Computed values

1. Mg2VSbO6 in R3: r²SCAN net moment 0.0 μB per atom
2. alpha-PbO2-type manganous fluoride: r2SCAN+U shifted to the HSE06 gap refractive index at long wavelengths 1.51, electronic permittivity 2.27, refractive index at 589 nm 1.52, birefringence at long wavelengths 0.010, birefringence at 589 nm 0.010, Abbe number 67 [experiment: MnF2 (P42/mnm): size of the birefringence 0.029 (at 632 nm); MnF2 (rutile, P42/mnm): refractive index 1.476 (single crystal), electronic permittivity 2.25 (single crystal, along c, infrared reflectivity)]
3. PdSeIBr in P-1: r2SCAN+rVV10 field gradient Vzz (Se) 43.8 ×10²¹ V/m², field gradient's asymmetry (Se) 0.06, field gradient Vzz (I) -35.6 ×10²¹ V/m², field gradient's asymmetry (I) 0.15, quadrupole coupling size (I) 592 MHz, highest NQR line (I) 177 MHz
4. cadmium cobalt oxide CdCoO2 in P4/nmm, No. 129: GGA-PBEsol (remark: not the ground state) energy of formation -0.7 eV per atom
5. spurrite (Ca5Si2O8(CO3)), silicon interstitial, growth conditions giving the lowest defect formation energy: r2SCAN with HSE06 band edges (remark: further charges may be stable) formation energy with Fermi level in mid gap 6.59 eV
6. potassium nickel oxide K3NiO2 in P42/mnm, No. 136: r2SCAN+rVV10 largest spin moment on one atom 0.846 μB
7. C11H14Cl2N2Sn in P-1, No. 2: HSE calculated band gap 3.6 eV
8. ferrite (elemental iron): r²SCAN rms displacement along one axis at 0 K (Fe) 0.040 Å
9. rock-salt lead monotelluride, neutral missing lead atom, 32-atom supercell, Te-rich conditions: GGA-PBEsol (remark: doubtful) defect formation energy 1.4 eV
10. C28H32Br2CuN8O2 in P-1, No. 2: r2SCAN+rVV10 shear modulus 4.8 GPa, Young's modulus 12.9 GPa, Poisson ratio 0.36, density 1.72 g/cm³, hydrostatic bulk modulus 13.1 GPa, universal anisotropy index 1.9
11. In-Sn-Bi compound InSnBi in F-43m, No. 216: r2SCAN+rVV10 energy of formation 0.2 eV per atom
12. barium strontium manganese oxide BaSrMnO4 in I4mm, No. 107: r2SCAN+U shifted to the HSE06 gap refractive index at long wavelengths 2.27, electronic permittivity 5.17, refractive index at 589 nm 2.55, birefringence at long wavelengths 0.029, birefringence at 589 nm 0.246, onset of direct absorption at 1 per μm 2.19 eV
13. sodium silver uranium selenide Na2AgUSe4 in P2/m, No. 10: r2SCAN+rVV10 largest spin moment within a sphere 1.60 μB
14. Sr-Rh-Au compound Sr3RhAu2 in Pnma, No. 62: r²SCAN resistivity times mean free path along worst axis 44.2 ×10⁻¹⁶ Ω m²
15. mercury beryllium zinc sulfide HgBeZn2S4 in R3m, No. 160: r²SCAN energy of formation -0.8 eV per atom
16. La-Ag-Cu-Zn compound LaAgCuZn3 in P-6m2, No. 187: PET-MAD-S 1.6 (machine-learned potential) lowest optical phonon at the zone centre (negative if imaginary) 76.89 cm⁻¹
17. W-Mo-Ru-Ni compound WMoRuNi in Pmmm, No. 47: r²SCAN energy of formation 0.0 eV per atom
18. cesium gadolinium mercury sulfide CsGdHgS3 in Cmcm, No. 63: r2SCAN+rVV10 mean Bader charge (Cs) 0.83 e, mean Bader charge (Gd) 1.94 e, mean Bader charge (Hg) 0.39 e, mean Bader charge (S) -1.05 e
19. rubidium telluride Rb2Te2 in Pbam, No. 55: r2SCAN and r2SCAN+rVV10 electronic permittivity 5.56, ionic permittivity 3.66, refractive index 2.36, birefringence 0.724, reflectance below the gap 0.164, electronic polarisability 22.2 Å³ per formula unit
20. zinc-blende aluminum antimonide (100)/chalcopyrite copper aluminum ditelluride (001) junction, coincidence cell 4: r2SCAN+rVV10 with dielectric-dependent hybrid r2SCAN band edges (remark: not checked against measurements) valence offset (film less substrate) -0.11 eV, conduction offset (film less substrate) -0.67 eV
21. palladium gallium chromium oxide PdGaCrO6 in P42nm, No. 102, at T = 600 K: r²SCAN lattice thermal conductivity within one 100 nm grain (a) 5.4 W/(m K), lattice thermal conductivity within one 100 nm grain (b) 5.4 W/(m K), lattice thermal conductivity within one 100 nm grain (c) 6.0 W/(m K)
22. ZrCuSiAs in P4/nmm: r²SCAN energy of formation -0.7 eV per atom
23. V-Mo-Rh compound VMo5Rh6 in Immm, No. 71: r²SCAN energy of formation -0.2 eV per atom
24. C8H21NO4S in P-1: r2SCAN+rVV10 electrons per atom (filled shells, N 2p) 3.8, band centre from the valence band top (filled shells, N 2p) -6.79 eV, electrons per atom (filled shells, S 3p) 1.3, band centre from the valence band top (filled shells, S 3p) -5.95 eV